{"formula": "NiLaO3", "sg": "Imma", "xc": "r2SCAN+U", "nearest-neighbour bond length d(Ni–O) [Å]": 1.95, "nearest-neighbour bond length d(La–O) [Å]": 2.42}
{"formula": "AuNi3Zr8", "sg": "C222", "xc": "r²SCAN", "resistivity–mean free path product along the worst axis [×10⁻¹⁶ Ω m²]": 23.8}
{"formula": "gupeiite (triiron silicide)", "xc": "B3LYP", "E_form [eV per atom]": -0.03, "experimental value": "formation enthalpy -103 kJ/mol (at 298 K, by metal solution calorimetry)"}
{"formula": "α-Mn-type Re24Ti5", "xc": "r²SCAN", "interband contribution to ε2 at 0.5 eV": 77, "interband contribution to ε2 at 0.75 eV": 53, "interband contribution to ε2 at 1 eV": 54, "interband contribution to ε2 at 1.25 eV": 44, "interband contribution to ε2 at 1.5 eV": 40, "interband contribution to ε2 at 2 eV": 41}
{"formula": "La3Au3Sb4", "sg": "I-43d", "xc": "r2SCAN+rVV10", "me* [mₑ]": 0.34}
{"formula": "InNiAu2", "sg": "I4/mmm", "xc": "HSE06", "electronic DOS in a window of about ±0.2 eV centered on the Fermi energy [states/eV per atom]": 0.339, "⟨vF⟩ [10⁵ m/s]": 11.07, "Hill shear modulus [GPa]": 21.73, "aggregate Young's modulus Y (VRH) [GPa]": 61.95, "second-order elastic constant C11 [GPa]": 153.6, "second-order elastic constant C12 [GPa]": 127.9}
{"formula": "Ca2Mg2As2O", "sg": "I4/mmm", "case": "electrons", "xc": "HSE06+SOC", "max. power factor/τ (T = 300 K) [×10¹⁰ W/(m K² s)]": 3.3, "max. power factor/τ (T = 600 K) [×10¹⁰ W/(m K² s)]": 9.0, "max. power factor/τ (T = 900 K) [×10¹⁰ W/(m K² s)]": 16}
{"formula": "SnGeS2", "sg": "Pmm2", "xc": "r²SCAN", "average Bader volume per Sn atom [Å³]": 21.7, "average Bader volume per Ge atom [Å³]": 19.4, "average Bader volume per S atom [Å³]": 25.9}
{"formula": "TiSi2O6", "sg": "Pbca", "xc": "r²SCAN", "calculated VBM–CBM gap [eV]": 3.84}
{"formula": "Ge2SeS", "sg": "Pmc21", "case": "substitutional F impurity at the S site, optimal growth conditions for forming the defect", "xc": "r2SCAN+rVV10 with HSE06 band edges", "defect formation enthalpy with the Fermi energy at midgap [eV]": 1.35}
{"formula": "CrNb12O9", "sg": "I4mm", "case": "double counting: following, bands: pbesol, kelvin: 600", "xc": "PBEsol+DMFT at 600 K, paramagnetic", "calculated paramagnetic-phase band gap from dynamical mean-field theory [eV]": 0.0, "maximum single-axis long-lived local moment of the paramagnetic phase from DMFT [Bohr magnetons]": 2.23, "largest single-axis instantaneous local moment from dynamical mean-field theory [Bohr magnetons]": 2.91}
{"formula": "V2Pd9Ga", "sg": "P4/mmm", "xc": "r2SCAN+SOC", "anisotropy constant K [MJ/m³]": -0.15, "magnetocrystalline anisotropy (MCA) [meV per magnetic atom]": -0.083}
{"formula": "LaSr2SbO6", "sg": "P21/c", "case": "conduction-band electrons", "xc": "HSE06+SOC", "max. power factor/τ (T = 300 K) [×10¹⁰ W/(m K² s)]": 8.7, "max. power factor/τ (T = 600 K) [×10¹⁰ W/(m K² s)]": 29, "max. power factor/τ (T = 900 K) [×10¹⁰ W/(m K² s)]": 50}
{"formula": "Sr3Sc2O6", "sg": "I4/mmm", "case": "Zr on Sc's site, in the growth that favours it most", "xc": "r2SCAN with HSE06 band edges", "remark": "further charges may be stable", "E_form at the VBM (q = +1) [eV]": -3.37}
{"formula": "Al4RhRa(212) surface", "sg": "P4/nbm", "xc": "r²SCAN", "WF [eV]": 3.08}
{"formula": "body-centered cubic tellurium(VI) fluoride", "xc": "PET-MAD-S 1.6+D3(BJ) (machine-learned potential)", "cell volume per atom [Å^3/atom]": 17.7}
{"formula": "Cs2CdPH", "sg": "P21/m", "xc": "PET-OMat-S (machine-learned potential)", "lowest zone-center optical phonon frequency (negative if imaginary) [cm-1]": 31.01}
{"formula": "BiGeF7", "sg": "P21", "xc": "r²SCAN", "ε(0)": 11.2}
{"formula": "In2IrBa", "sg": "Cmcm", "xc": "PBEsol+SOC", "phonon energy ħω below which 50% of the resistivity ρ(77 K) arises [meV]": 8.2}
{"formula": "NpU2Ba3O9", "sg": "C2/m", "xc": "r2SCAN+U shifted to the HSE06 gap", "calculated E_onset − Eg [eV]": 0.18, "direct optical absorption onset E_onset at 10 μm⁻¹ [eV]": 3.66, "α at 589 nm (direct transitions only) [per μm]": 0.00, "ideal solar cell efficiency for a 0.5 μm thick absorber with direct absorption only [%]": 13.8}
{"formula": "AlGaNb", "sg": "Cmcm", "xc": "r²SCAN", "spectral reflectance R(λ) at 450 nm [%]": 44, "spectral reflectance R(λ) at 550 nm [%]": 46, "spectral reflectance R(λ) at 633 nm [%]": 47, "spectral reflectance R(λ) at 650 nm [%]": 47}
{"formula": "NbTa3Se8", "sg": "R-3m", "xc": "HSE06+D3(BJ)", "lowest zone-center optical phonon frequency (negative if imaginary) [cm-1]": 89.77}
{"formula": "C15H15NO4", "sg": "P-1", "xc": "r2SCAN+rVV10", "energy above the hull (EAH) [meV/atom]": 225, "cohesion energy [eV per atom]": 4.99, "ρ [g/cc]": 1.44}
{"formula": "Ga8ZnAu2", "sg": "C2/m", "xc": "r²SCAN", "nearest-neighbour bond length d(Au–Ga) [Å]": 2.59, "nearest-neighbour bond length d(Au–Zn) [Å]": 2.62, "Ga–Ga nearest-neighbor distance [Å]": 2.64}
{"formula": "C20H14O2", "sg": "P-1", "case": "H vacancy, crystallographic site 2i, (x, y, z) = (0.46, 0.85, 0.29)", "xc": "r2SCAN+rVV10 with HSE06 band edges", "no-phonon line energy for electron trapping by the defect in charge state +1 [eV]": 2.62, "Franck–Condon shift for electron capture at charge +1 [eV]": 0.38, "average vibrational quantum for electron capture by a centre of charge +1 [meV]": 88, "classical electron capture barrier ΔEb (initial charge +1) [eV]": 3.34, "peak photon energy emitted if electron capture by the +1 charge state is radiative [eV]": 2.25, "luminescence band width at 300 K for capture of an electron by the defect with charge +1 [eV]": 0.44}
{"formula": "Sr8SbP4", "sg": "C2/m", "xc": "r2SCAN+rVV10", "K0 [GPa]": 22}
{"formula": "InAg3Br2Cl6", "sg": "C2/m", "xc": "HSE06", "maximum absolute local magnetic moment on Ag (atomic-sphere integration) [Bohr magnetons]": 0.32, "maximum absolute local magnetic moment on Br (atomic-sphere integration) [Bohr magnetons]": 0.25}
{"formula": "C2H5ClN4", "sg": "P21/c", "xc": "r2SCAN+rVV10", "valence-band hole effective mass at an angle of 14° to c [mₑ]": 16, "effective mass of holes in the b direction [mₑ]": 18, "valence-band hole effective mass at an angle of 14° to the reciprocal axis a* [mₑ]": 28}
{"formula": "Fm-3m CaF2(110) on Im-3m Mo(110)", "xc": "r2SCAN+rVV10", "remark": "this method missed its lab check", "optical dielectric constant of the film along the surface normal": 2.21}
{"formula": "ZnPt5P", "sg": "P4/mmm", "xc": "r²SCAN", "ħΩ_p [eV]": 4.4, "⟨v_F²⟩^(1/2) [×10⁶ m/s]": 0.52, "spin-summed density of states at the Fermi energy [per eV per atom]": 0.41, "electron-phonon coupling parameter λep": 0.32, "λtr": 0.33, "median phonon energy weighted by α_tr²F(ω)/ω [meV]": 10}
{"formula": "Bi2Ba5O2", "sg": "C2/m", "xc": "r2SCAN+rVV10", "elastic tensor component C44 [GPa]": 27.2, "elastic tensor component C55 [GPa]": 17.2, "elastic tensor component C66 [GPa]": 6.8, "elastic tensor component C15 [GPa]": 5.6, "elastic tensor component C25 [GPa]": 3.5, "elastic tensor component C35 [GPa]": -3.0}
{"formula": "PdPt3Zn4", "sg": "I4/mmm", "xc": "r²SCAN", "Pd 4d partial density of states at the Fermi level per eV per Pd atom": 0.11, "Pt 5d partial density of states at the Fermi level per eV per Pt atom": 0.13, "Zn 3d partial density of states at the Fermi level per eV per Zn atom": 0.008}